{"compound": "IrCl6F2", "space_group": "#14", "method": "HSE06", "calculated bandgap [eV]": 1.7}
{"compound": "AgHgUBr6", "space_group": "P-31c", "method": "r2SCAN+rVV10", "U spin moment magnitude (with SOC) [μB]": 2.39}
{"compound": "α-PtO2", "space_group": "#186", "method": "r2SCAN+rVV10", "K/G": 1.67, "compressional wave velocity [km/s]": 4.00, "transverse wave speed c_T [km/s]": 2.31, "average acoustic velocity [km/s]": 2.56, "Debye temperature θ_D [K]": 337, "theoretical minimum κ_L [W m⁻¹ K⁻¹]": 0.94}
{"compound": "Cu3TaTeSe2S", "space_group": "#8", "method": "r2SCAN", "shear modulus [GPa]": 25.4, "elastic modulus (E) [GPa]": 62.6, "Poisson ratio": 0.23, "mass density [g/cm3]": 6.18, "bulk modulus under hydrostatic loading [GPa]": 38.8, "universal anisotropy index A^U": 0.19}
{"compound": "ScOF", "space_group": "#92", "method": "r2SCAN", "mean atomic volume [Å3/atom]": 13, "measured": "ScOF (P21/c): volume = 11.46 Å³/atom (diffraction)"}
{"compound": "YNiPdGe2", "space_group": "#119", "method": "r2SCAN", "shear modulus [GPa]": 44.8, "elastic modulus (E) [GPa]": 120, "Poisson ratio": 0.34, "mass density [g/cm3]": 7.74, "bulk modulus under hydrostatic loading [GPa]": 124, "universal anisotropy index A^U": 0.32}
{"compound": "Sr2Pt2GaSn3", "space_group": "#8", "method": "r2SCAN", "shear modulus [GPa]": 27.9, "elastic modulus (E) [GPa]": 72.6, "Poisson ratio": 0.30, "mass density [g/cm3]": 8.47, "bulk modulus under hydrostatic loading [GPa]": 55.1, "universal anisotropy index A^U": 1.2}
{"compound": "Sm2Zr2O7", "space_group": "Fd-3m", "system": "(110) surface", "method": "r2SCAN", "E_surf [J m⁻²]": 1.4}